Computed values

With HSE06, with r²SCAN's spin-orbit correction, we obtain for CdGa4As4S [R3m] a theoretical energy gap of the cell's light-absorbing material of 1.37 eV.

In the lab, GaAs0.6P0.4 (alloy, F-43m) shows a band gap of 1.91 eV (300 K). Calculations on Ga5As3P2 [Imm2] (light: lamp, lifetime: 1, gap: HSE06, bands: semilocal) with HSE06, with r²SCAN's spin-orbit correction yield a theoretical energy gap of the cell's light-absorbing material of 1.72 eV.

With HSE06, with r²SCAN's spin-orbit correction, we obtain for Cu2CdGeSe2S2 [C2, No. 5] a theoretical energy gap of the cell's light-absorbing material of 1.19 eV.